Task: estimate the HSE06+SOC result for hole-type charge carriers in AuTe2I (Pmma, orthorhombic).
Answer: thermoelectric power (TEP) at 300 K with doping of 1e+18 per cubic centimetre 6 μV K⁻¹, thermoelectric power (TEP) at 300 K with doping of 1e+19 per cubic centimetre 8 μV K⁻¹, thermoelectric power (TEP) at 300 K with doping of 1e+20 per cubic centimetre 26 μV K⁻¹ and thermoelectric power (TEP) at 300 K with doping of 1e+21 per cubic centimetre 16 μV K⁻¹

Task: estimate the r²SCAN result for TiAl3-type Pt3V (ε = +1.5% along [110], all other strain components zero).
Answer: net magnetization 0.27 Bohr magnetons per atom
Experimentally, unstrained Pt3V (I4/mmm) has a saturation moment per atom of 0.025 μB (4.2 K, high-field magnetization to 150 kOe).